Computed values

[r2SCAN] Au3V2Ta4C3 (C2/c, No. 15): mean atomic volume = 14.0 Å³ per atom
[r2SCAN] SrSnGe (P63/mmc): imaginary part of the interband dielectric function at 0.5 eV = 6.6, imaginary part of the interband dielectric function at 0.75 eV = 7.9, imaginary part of the interband dielectric function at 1 eV = 9.5, imaginary part of the interband dielectric function at 1.25 eV = 9.5, imaginary part of the interband dielectric function at 1.5 eV = 12, imaginary part of the interband dielectric function at 2 eV = 19
[PBEsol+SOC] manganese diboride (Pmmn, No. 59): N(E) within ~0.2 eV of EF = 0.518 states/eV per atom, largest local magnetic moment (spin contribution) = 0.365 μB, maximum magnitude of the site-projected orbital moment = 0.004 μB; vs experiment: MnB2 (P6/mmm): ordered moment 2.6 μB (powder, for Mn, neutron diffraction)
[HSE06 with spin–orbit coupling] strontium tellurate (Pbcn, No. 60), holes: S (900 K, doping 1e+18 cm⁻³) = 838 uV/K, S (900 K, doping 1e+19 cm⁻³) = 640 uV/K, S (900 K, doping 1e+20 cm⁻³) = 442 uV/K, S (900 K, doping 1e+21 cm⁻³) = 243 uV/K
[PBEsol] ordered Mg0.5Zn0.5Ti2Ag (R-3m, No. 166) (remark: without LO-TO splitting): highest-frequency Γ mode without LO–TO splitting = 296 cm⁻¹
[r2SCAN with HSE06 band edges] tetragonal double perovskite GaSr2SbO6, Li dopant on a Sr site (remark: further charges may be stable): zero-phonon energy for electron capture at a centre of charge 0 = 2.44 eV, relaxation energy E_rel (electron capture, initial charge 0) = 1.00 eV, mean phonon energy ħω for electron capture at q = 0 = 55 meV, Huang–Rhys factor S (lower bound, electron capture, q = 0) = 18.2, classical ΔEb for nonradiative electron capture at charge 0 = 0.52 eV, luminescence peak if a centre of charge 0 captures an electron radiatively = 1.44 eV
[r2SCAN] VRb3O3S (P21/m, No. 11): DOS effective mass md* of the conduction band = 6.6 m_e, effective DOS Nc (T = 300 K) = 4.3e+20 per cm³, splitting between the lowest and second-lowest conduction bands = 0.00 eV, hole effective mass = 16 m_e, hole DOS mass mdh = 13 m_e, hole effective density of states (Nv) at room temperature = 1.2e+21 per cm³
[r2SCAN shifted to the HSE06 gap] Ca2NF (Fd-3m): static refractive index n(0) = 2.00, electronic part of the relative permittivity (εel) = 4.02, real refractive index (589 nm) = 2.10, Abbe no. = 13, threshold energy for direct absorption of 1 per micrometer = 3.04 eV, computed absorption onset relative to the band gap = 0.04 eV
[B3LYP] CrVO4-type indium orthophosphate (Cmcm, No. 63): enthalpy of formation = -2.15 eV/atom
[HSEsol] WTiO4 (P21/c, No. 14): magnetic moment = 0.00 μB/atom
[OFR2] Zn3BeTe4 (P-4m2, No. 115), -2.4% (100) biaxial strain: strain energy per atom = 12.15 meV per atom, average in-plane stress (tensile positive) = -2.668 GPa
[PBEsol] (11-20) HgNaCsF6 surface (P312, No. 149), 8.9 Å thick film: surface electron affinity χ = 7.48 eV
[HSE06] In3GeO6 (Cmc21, No. 36): computed bandgap = 0.00 eV
[HSE06 with spin–orbit coupling] majindeite (Mo3Mg2O8), n-type carriers: S (900 K, doping 1e+18 cm⁻³) = -828 uV/K, S (900 K, doping 1e+19 cm⁻³) = -630 uV/K, S (900 K, doping 1e+20 cm⁻³) = -431 uV/K, S (900 K, doping 1e+21 cm⁻³) = -233 uV/K
[HSE06] SrB4S7 (Pmn21): computed minimum vertical gap between the valence and conduction bands = 3.87 eV, D_calc = 3.07 g/cm^3, formation energy with respect to competing phases = 23 meV per atom
[r2SCAN+rVV10] ScSb(100)/SrS(100), fit 2 (remark: this method failed a lab check: work of separation): work of interfacial separation = 0.432 J/m2
[r2SCAN] Mg3Y2Sr (P4/mmm, No. 123): elastic shear modulus = 20.7 GPa, E-modulus = 51.7 GPa, transverse contraction ratio = 0.25, D_calc = 3.07 g/cm^3, bulk modulus B = 34.0 GPa, universal anisotropy index (5G_V/GR + KV/KR − 6) = 1.9
[PET-OMAD-S (machine-learned potential)] ruthenium monoboride (P-6m2, No. 187): mean atomic volume = 9.9 Å³ per atom
[r2SCAN+rVV10 with HSE06 band edges] BaMgF4(010)/CaCrO4(101) heterojunction: valence band offset ΔEv (positive if lower in CaCrO4) = -2.06 eV, conduction band offset ΔEc (positive if lower in CaCrO4) = 3.84 eV
[r2SCAN+rVV10] C6H4N2O7U (C2): B0 = 19 GPa
[r2SCAN+U] VBaO3 (Cm, No. 8): mean net atomic charge of Ba from Bader analysis = 1.62 e, mean net atomic charge of V from Bader analysis = 2.13 e, mean net atomic charge of O from Bader analysis = -1.25 e
[PBEsol] GaCu2La (R-3m, No. 166): N(E) within ~0.2 eV of EF = 0.699 states/eV per atom, mean Fermi velocity ⟨vF⟩ = 4.057 10⁵ m/s, energy relative to the P63/mmc phase = -5.06 meV per atom
[HSE06 with spin–orbit coupling] SnBa2S4 (P21/c, No. 14), holes: S (600 K, doping 1e+18 cm⁻³) = 719 uV/K, S (600 K, doping 1e+19 cm⁻³) = 520 uV/K, S (600 K, doping 1e+20 cm⁻³) = 321 uV/K, S (600 K, doping 1e+21 cm⁻³) = 115 uV/K
[r2SCAN+rVV10] α-dilanthanum trisulfide: C11 = 136 GPa, C12 = 47.4 GPa, C13 = 58.0 GPa, C22 = 137 GPa, C23 = 51.6 GPa, C33 = 96.4 GPa
[r2SCAN] RuTi2Nb (P4/mmm, No. 123): mean atomic volume = 16.0 Å³ per atom
[r2SCAN] FeInLa2O6 (R-3, No. 148), in the La2GaFeO6 lattice: wavenumber of the lowest-lying optical phonon at the Brillouin zone centre (negative if imaginary) = -58.11 cm⁻¹
[PBEsol with spin–orbit coupling] Hf4C3N (Pm-3m, No. 221): λ = 0.33, Σλ_ν/λ for the three lowest phonon branches (ν = 1–3) = 17 %, superconducting Tc = 0.10 K, anisotropic superconducting transition temperature = 0.11 K, critical temperature Tc estimated with McMillan's equation = 0.13 K, Allen-Dynes superconducting critical temperature = 0.13 K
[r2SCAN+U] gallium iron oxide (P1, No. 1): hole effective mass at 16 degrees from the crystallographic a direction = 4.3 m_e, hole effective mass along a direction 14° from [11−1] = 6.0 m_e, hole effective mass along a direction 17° from [011] = 20 m_e
[HSE06] A15 AuTa3, Ru dopant on an Au site, 1 out of 8: substitution energy E_sub = -1.59 eV
[HSE06 with spin–orbit coupling] Si2Te (Cmcm, No. 63): intrinsic a-axis thermopower at room temperature = -37 uV/K, intrinsic a-axis thermopower at 600 K = -33 uV/K, intrinsic a-axis thermopower at 900 K = -28 uV/K, intrinsic b-axis thermopower at room temperature = 248 uV/K, intrinsic b-axis thermopower at 600 K = 224 uV/K, intrinsic b-axis thermopower at 900 K = 186 uV/K
[PBEsol] Nb3Pd7Te2 (Immm): mean atomic volume = 18.4 Å³ per atom
[r2SCAN] half-Heusler BiCuMg (remark: without LO-TO splitting): highest-frequency Γ mode without LO–TO splitting = 191 cm⁻¹